Simulation summary

crystal	symmetry	method	result	experimental value
K2ZnSn2Se6	P4/ncc	HSE06	calculated lowest direct bandgap 2.65 eV	-
Ba2AuBi	Fm-3m	HSE06	calculated lowest direct bandgap 1.18 eV	-
Rb2OsO3	P63/m	HSE06	calculated lowest direct bandgap 3.23 eV	-
ZrSeS	P2/m	HSE06	calculated lowest direct bandgap 1.38 eV; calculated band gap in the presence of spin-orbit coupling 1.02 eV	ZrSeS (alloy, P-3m1): band gap = 1.32 eV (optical absorption)
Ag₂HgSnTe₂Se₂	C2	HSE06	calculated lowest direct bandgap 0.52 eV	-
cubic Hf₃N₄	I4̄3d	PBE0	calculated lowest direct bandgap 2.65 eV	band gap = 1.8 eV (at an unstated temperature, by x-ray absorption and emission)
Bi₆Ti₃TeO₁₈	P1	HSE06	calculated lowest direct bandgap 3.75 eV; calculated band gap in the presence of spin-orbit coupling 3.63 eV; calculated direct band gap with SOC 3.70 eV	-
BaY₂ZnO₅	Pnma	PBE0	calculated lowest direct bandgap 5.48 eV	-